Calculated properties

compound & symmetry & case & functional & remark & result & measured \\
\hline
tetragonal BrCl$_{2}$CsSn & P4/mmm & - & r2SCAN+rVV10 & - & volume 35.4 Å³ per atom & - \\
zinc blende BP & - & +0.5% uniaxial strain along [111] & DFT (PBEsol) & - & lowest optical phonon at the zone centre (negative if imaginary) 805.1 cm⁻¹; mean lattice thermal conductivity at 300 K 492.6 W/(m K); lattice thermal conductivity across the c axis at 300 K 495.5 W/(m K); lattice thermal conductivity along the c axis at 300 K 486.7 W/(m K); mean lattice thermal conductivity at 300 K with a single isotope of each element 550.6 W/(m K) & unstrained BP (F-43m): thermal conductivity 540 W/(m K); unstrained BP (cubic, F-43m): thermal conductivity 500 W/(m K) (298 K); unstrained BP (zincblende, F-43m): thermal conductivity 4.6 W/(cm K) \\
rhombohedral AsBGaSb & R3m & - & DFT (PBEsol) & without LO-TO splitting & top optical phonon 608 cm⁻¹ & - \\
hexagonal AlLiSn & P6$_{3}$mc & - & DFT (r2SCAN) & - & energy of formation -0.22 eV per atom & - \\
rhombohedral O$_{4}$Pa$_{2}$Se & R$\bar{3}$m & - & DFT (r2SCAN) & - & density 10.06 g/cm³; cohesive energy 7.22 eV/atom & - \\
cubic CuLiTe & F$\bar{4}$3m & - & the RPA on the volume (on PBEsol's orbitals) & - & volume by the RPA 18.93 Å³ per atom & - \\
tetragonal ordered CdSe$_{0.25}$Te$_{0.75}$ & P$\bar{4}$m2 & - & mBJ & - & calculated smallest direct gap 1.720 eV & - \\
Li2Co3VO8 & R-3m & - & r2SCAN+U & - & density 4.78 g/cm³; energy above competing phases 63 meV/atom & - \\
Pt2Ga3 & P-3m1 & on the lattice of Pt2Al3 & DFT (PBE) & - & calculated band gap 0.00 eV & - \\
triclinic NiTe$_{6}$Zr$_{3}$ & P$\bar{1}$ & - & DFT (r2SCAN) & - & density 6.46 g/cm³; cohesive energy 4.47 eV/atom; states at Fermi level 0.16 per eV per atom & - \\
zinc blende GaP & - & -1% biaxial strain in the (111) plane & DFT (PBEsol) & - & shear modulus (Hill average) 53.62 GPa; Young's modulus (Hill average) 134.5 GPa; energy relative to the unstrained cell 2.560 meV/atom; Poisson's ratio (Hill average) 0.254; longitudinal speed of sound in a polycrystal 6.203 km/s & unstrained GaP (F-43m): shear modulus 56 GPa (polycrystal, 298 K), Young's modulus 142 GPa, Poisson's ratio 0.244 (isotropic average of measured elastic constants), longitudinal speed of sound 6.33 km/s \\
LaBO3 & Pnma & - & r2SCAN+rVV10 & - & volume 12.2 Å³ per atom & volume 12.52 Å³/atom (diffraction) \\
Cs6Ge3Br2Cl10 & Cm & - & hybrid DFT (HSE06) & - & calculated band gap 2.34 eV & - \\
cubic Au$_{2}$CdZr & Fm$\bar{3}$m & - & the learned potential PET-MAD, at its own relaxed structure and not DFT's & - & volume in a learned potential, at its own relaxed structure 19.19 Å³ per atom; formation energy in a learned potential, at its own relaxed structures -0.496 eV per atom; energy above rivals in a learned potential, at its own relaxed structures -14 meV per atom & - \\
rock salt SSc & - & at 4 GPa & DFT-LDA & - & density of states within about 0.2 eV of the Fermi level 0.459 states/eV per atom; mean Fermi velocity 8.090 10⁵ m/s & - \\
rhombohedral KO$_{2}$Y & R$\bar{3}$m & - & DFT (r2SCAN) & - & density 4.15 g/cm³; energy above competing phases -141 meV/atom; cohesive energy 5.68 eV/atom & - \\
cubic BaO$_{6}$Ta$_{2}$ & Fm$\bar{3}$m & - & PET-OMAD, quasi-harmonic to first order (on a structure that the potential relaxed and DFT didn't) & - & mean linear thermal expansion at 300 K by a learned potential 2.9 10⁻⁶/K; mean linear thermal expansion from 300 to 1000 K by a learned potential 3.7 10⁻⁶/K; mean Grüneisen parameter at 300 K by a learned potential 0.74; thermal expansion along a at 300 K by a learned potential 2.9 10⁻⁶/K; thermal expansion along b at 300 K by a learned potential 2.9 10⁻⁶/K; thermal expansion along c at 300 K by a learned potential 2.9 10⁻⁶/K & - \\
monoclinic HfNa$_{2}$Se$_{3}$ & C2/m & - & hybrid DFT (HSE06) & - & net moment 0.00 μB per atom & - \\
ZB InP & - & at 4 GPa & DFT (PBEsol) & without LO-TO splitting & top optical phonon 317 cm⁻¹ & InP (F-43m): highest zone-centre phonon 304 cm⁻¹ (at room temperature, by Raman scattering, on a single crystal) \\
ilmenite MgO$_{3}$Sn & - & - & DFT (PBEsol) & - & energy of formation -2.20 eV per atom & - \\
cubic AlCoCr$_{2}$ & F$\bar{4}$3m & - & MACE-MPA-0 (machine-learned potential) & - & bulk modulus 142 GPa & - \\
triclinic B$_{6}$O$_{10}$Sr & P1 & - & DFT (r2SCAN) & - & density 3.82 g/cm³; cohesive energy 6.61 eV/atom & - \\
orthorhombic SiTi & Cmmm & at 2.5 GPa & DFT (PBEsol) & - & volume 13.9 Å³ per atom & - \\
monoclinic SbScSeTe$_{2}$ & Cm & ultrathin sheet, 2 layers & PET-OMat-S+D3(BJ) (machine-learned potential) & - & cleavage energy 0.41 J/m² & - \\